| Formula | Space group | Method | Remark | Result | experiment |
|---|---|---|---|---|---|
| orthorhombic VAs (vanadium arsenide) | Cmcm, no. 63 | DFT (r2SCAN) | - | elastic tensor component C44 137 GPa; elastic tensor component C55 132 GPa; elastic tensor component C66 59.1 GPa | - |
| Ag5F8 | C2/m | DFT (r2SCAN) | - | net magnetic moment μ 0.08 Bohr magnetons per atom | - |
| orthorhombic Mg2ZnTe3 | Immm, no. 71 | AM05 | doubtful: it includes the strain energy of another functional's geometry | formation energy per atom -0.54 eV/atom | - |
| rutile-type cobalt fluoride | - | DFT (PBEsol) | - | Co spin magnetic moment m_s 2.49 μB | ordered moment = 2.57 μB (rutile, powder, for Co, neutron diffraction) |
| monoclinic Fr4AmO5 | C2, no. 5 | r²SCAN shifted to the HSE06 gap | - | theoretical absorption onset energy minus bandgap 0.09 eV; direct-transition absorption onset at α = 10 × 10⁴ cm⁻¹ 3.88 eV; linear absorption coefficient (direct transitions, 589 nm) 0.00 per μm; ideal PCE at 0.5 μm absorber thickness (direct transitions only) 9.5 % | - |
| triclinic CsZnVP6O18 | P1, no. 1 | r²SCAN+U | - | density-of-states mass of conduction electrons 10 m_e; effective density of states at the conduction band edge at 300 K 8.5e+20 per cm³; E(next same-spin CB) − E(lowest CB) 1.87 eV; opposite-spin CB edge relative to the overall CB minimum 1.26 eV; hole eff. mass 25 m_e; m_h* (DOS) 9.2 m_e | - |
| InAs/AlGaSb (43.75% Al) heterojunction, strained to Al0.4375Ga0.5625Sb (001) | - | HSE06 + spin-orbit coupling | - | conduction band lineup (Al0.4375Ga0.5625Sb measured from InAs) 1.256 eV; valence band lineup (InAs measured from Al0.4375Ga0.5625Sb) -0.358 eV; theoretical E_g(InAs) 0.227 eV; theoretical E_g(Al0.4375Ga0.5625Sb) 1.125 eV | - |
| orthorhombic KTl2VCl5 | Immm, no. 71 | r²SCAN+U+rVV10 shifted to the HSE06 gap | - | refractive index along the a axis at 589 nm 1.92; index of refraction along b at a wavelength of 589 nm 1.89; refractive index at 589 nm for light polarized along c 1.98 | - |